Calculated properties

## diamond-cubic Ge (Fd-3m), P on Ge's site next to P on Ge's site
HSE06 results
remark: shallow levels aren't counted
highest stable charge: 2 e
lowest stable charge: 0 e

## CeOsGeH2 (Cmcm, no. 63)
r2SCAN results
site moments (Ce): 0.77 μB

## Sc2HfInC (P4/mmm)
r2SCAN results
interband ε2 (3 eV): 24
interband ε2 (5 eV): 8.2

## Ca2YPt7P3 (I-4m2)
r2SCAN results
shear modulus: 53.3 GPa
Young's modulus: 144 GPa
Poisson ratio: 0.35
density: 11.9 g/cm³
hydrostatic bulk modulus: 155 GPa
universal anisotropy index: 0.03

## amorphous Si45Se30As25
r2SCAN+rVV10 results
remark: a learned potential made the glass
harmonic heat capacity (500 K): 0.431 J/(g K)
harmonic heat capacity (600 K): 0.438 J/(g K)

## rhombohedral LaFeO3, at 2.5 GPa
HISS results
largest spin moment on one atom: 4.244 μB
expt.: LaFeO3 (Pnma) at ambient pressure: ordered moment = 4 μB (for Fe, 290 K, neutron powder diffraction)

## rubidium lithium thorium sulfide (Rb3LiTh2S6) (C2/m, no. 12)
r2SCAN+rVV10 results
nearest neighbours (Th–S): 2.80 Å
nearest neighbours (Li–S): 2.88 Å
nearest neighbours (Rb–S): 3.28 Å

## stannite Cu2CdSnS4, nitrogen atom occupying a sulfur lattice site (NS), in the growth that favours it most
r2SCAN with HSE06 band edges results
formation energy with Fermi level at valence band top (charge +1): 3.82 eV
formation energy with Fermi level at valence band top (charge 0): 3.31 eV
formation energy with Fermi level at valence band top (charge -1): 3.41 eV

## SiSn (Pmma), +3.6% biaxial strain in the (001) plane, other dimensions held
OFR2 results
energy relative to the unstrained cell: 28.02 meV/atom
mean in-plane stress, positive in tension: 4.351 GPa

## Cs3Pu(PO4)2 (C2/m)
r2SCAN results
net moment: 0.36 μB/atom

## NpI2Cl3 (Imm2, no. 44)
r2SCAN+rVV10 results
energy above hull: 314 meV/atom
cohesive energy: 3.33 eV/atom
density: 3.72 g/cm³
formation energy with spin-orbit coupling: -1.394 eV/atom

## BaCdCoF6 (P-31c)
r2SCAN+U results
electron density of states mass: 0.39 m_e
effective density of conduction states at 300 K: 6.1e+18 per cm³
distance to the next conduction band of its spin: 0.47 eV
distance to the conduction bottom of the other spin: 0.06 eV
hole density of states mass: 21 m_e
effective density of valence states at 300 K: 2.4e+21 per cm³

## tetragonal ZnCN2 (110)/orthorhombic CoAsS (120) junction
r2SCAN+rVV10 results
work of separation: 0.578 J/m²
shortest distance across: 2.02 Å
interface dipole: 0.822 eV

## Ag2ZnI4 (Pmn21), (110) surface, ending in Zn over I, from the bulk band edges
HSE06 results
surface electron affinity: 3.32 eV

## BeO (P42/mnm), (001) surface, ending in BeO over BeO
r2SCAN results
filled surface states above valence top: 0.23 eV
empty surface states below conduction bottom: 1.61 eV
tensile surface stress averaged over directions: -0.6 N/m

## Rb3Ce(PO4)2 (P-3m1, no. 164)
r2SCAN+U results
electrons per atom (filled shells, Rb 4p): 6.0
band centre from the valence band top (filled shells, Rb 4p): -11.42 eV
electrons per atom (filled shells, Ce 5d): 1.2
band centre from the valence band top (filled shells, Ce 5d): -5.95 eV
electrons per atom (filled shells, Ce 4f): 1.2
band centre from the valence band top (filled shells, Ce 4f): -0.30 eV